Simulation summary

Experiment gives Zr3N4 (amorphous) a static permittivity of 36 (film, grown by atomic layer deposition). According to PBEsol, Zr3N4 (No. 220) has a total (electronic + ionic) dielectric constant of 19. Experiment gives CdAl2Se4 (I-4) a band gap of 3.08 eV (13 K, optical energy gap). At the HSE06 level, defect chalcopyrite CdAl2Se4 (I-4) shows a calculated energy band gap of 3.1 eV. According to BLYP, Al5NbTi2 (No. 25) has an electronic density of states near the Fermi level (within about 0.4 eV) of 0.537 states/eV per atom. Experimentally, TiO2 (I41/amd) has a hole mass of 0.8 m_e (anatase). According to revPBE, anatase TiO2 (I41/amd) has a harmonic average of the effective mass of holes over crystal directions of 1.479 m_0. According to HSE06, Cs2BeSiO4 (Cmc21) has a calculated minimum direct band gap of 6.20 eV. According to vdW-DF-C09, NiP2SnSe6 (No. 5) has a ΔEf of -0.1 eV atom⁻¹. Experiment gives NaF (Fm-3m) a bulk modulus of 46.5 GPa (ultrasonic). According to LDA, rock-salt NaF (Fm-3m) has a bulk modulus K of 62 GPa. When CoP3 (Im-3) is measured, the density is 4.41 g/cm³ (skutterudite, 298 K, X-ray density). According to PBE, CoP3 skutterudite has a calculated density of 4.38 g/cc, a formation energy ΔEcp relative to the most competing phases of -110 meV atom⁻¹, an E_coh of 4.40 eV atom⁻¹ and an electronic density of states at the Fermi level N(EF) of 0.03 per eV per atom. Experiment gives CuCl2 (C2/m) a formation enthalpy of -220.1 kJ/mol (298 K). At the SevenNet-0+D3(BJ) (machine-learned potential) level, tolbachite (CuCl2) (No. 12) shows a ΔEf of -0.6 eV atom⁻¹. At the r2SCAN+rVV10 level, Ba2Si6P6S5 (No. 5) shows a net magnetization of 0.0 Bohr magnetons per atom. According to PBE, KPo (No. 194) has a V/N of 47 Å3/atom. At the r²SCAN level, Y2Pt2In (C2/c) (no spin) shows a ΔEf of -1.1 eV atom⁻¹. According to r²SCAN, Au (No. 194) has a net magnetization of 0.0 Bohr magnetons per atom. According to PBEsol+DMFT at 600 K, V3O6H (No. 8) (double counting: following, kelvin: 600) has a relative DMFT spectral weight of the magnetic ions at the poorer gap edge (taken as 0 for no gap or a gap set by a wide band) of 0.0 %. Measurements on unstrained SnGaSrH (P3m1) find a volume of 22.59 Å³/atom (diffraction). At the PET-OMat-S (machine-learned potential) level, SnGaSrH (No. 156) (+4.5% uniaxial deformation along [0001]) shows a V/N of 23 Å3/atom. At the PBE level, the (1 0 1) face of La2As (No. 139) shows a surface energy σ of 0.8 J m-2. At the PBEsol level, InTe (No. 225) (under biaxial strain of -3% in the (111) plane) shows an electronic density of states near the Fermi level (within about 0.2 eV) of 0.436 states/eV per atom, an average electron speed at the Fermi level of 10.39 10⁵ m/s, a direction-averaged Drude plasma frequency of 6.999 eV, a free-carrier plasma energy in the ab plane of 6.904 eV, a bare c-axis plasma frequency ωp,c of 7.186 eV and a directionally averaged resistivity–mean free path product of 11.36 10⁻¹⁶ Ω m². According to LDA, an ultrathin sheet of PtTe (bilayer, 0° twist, Te atop Pt) has an electronic density of states near the Fermi level (within about 0.2 eV) of 0.562 states/eV per atom and an interlayer binding energy of the bilayer of 0.527 J m-2. At the LDA level, CaMg2N2 (P-3m1) (-0.8% biaxial strain in the (0001) plane) shows an E_strain of 1.479 meV atom⁻¹ and a direction-averaged in-plane stress σip (positive for tension) of -2.270 GPa. According to r2SCAN, on the structure from r2SCAN, Na5H5B6O14 (No. 2) has an ε∞ (r2SCAN) of 2.36. At the r2SCAN+rVV10 level, PbBrCl3 (P21/m) shows a ΔEf of -0.9 eV atom⁻¹. As measured, unstrained ZnSe (F-43m) has a band gap of 2.69 eV (direct). According to PBE, zincblende ZnSe (under biaxial strain of +3% in the (111) plane) has a calculated energy band gap of 0.9 eV. According to r²SCAN, Co2BiLaO6 (No. 99) has a calculated density of 7.15 g/cc, a formation energy ΔEcp relative to the most competing phases of 122 meV atom⁻¹ and an E_coh of 5.10 eV atom⁻¹. At the WC level, NbHfN2 (No. 187) shows a V/N of 11 Å3/atom. Measurements on LaRe2Si2 (Imma) find a density of 10.42 g/cm³ (single crystal, X-ray density, X-ray diffraction). At the r²SCAN level, LaRe2Si2 (Imma) shows a calculated density of 10.17 g/cc, a formation energy ΔEcp relative to the most competing phases of -35 meV atom⁻¹, an E_coh of 6.26 eV atom⁻¹ and an electronic density of states at the Fermi level N(EF) of 0.31 per eV per atom. According to PBEsol, beta-CuPd (under biaxial strain of -2.4% in the (001) plane) (remark: without LO-TO splitting) has a highest-frequency Γ mode without LO–TO splitting of 235 cm^-1. At the r²SCAN level, CoZrP2 (No. 129) shows a calculated density of 6.09 g/cc, an E_coh of 5.27 eV atom⁻¹ and an electronic density of states at the Fermi level N(EF) of 0.33 per eV per atom. At the r2SCAN+D3(BJ)-ATM level, SbI3ClF7 (No. 1) shows an electron band mass of 4.10 m_0. According to PBEsol, InNaSe2 (No. 122) has a calculated density of 4.10 g/cc. At the HSE06@PBE level, AlCaSiH (No. 156) shows a calculated smallest valence-to-conduction band gap at the same k-point of 1.690 eV. At the r²SCAN level, Zn2Cu3S5 (No. 194) shows a net magnetization of 0.0 Bohr magnetons per atom. According to GLLB-SC, LiNO3 (R-3c) (remark: doubtful) has a harmonic average of the effective mass of holes over crystal directions of 4.393 m_0.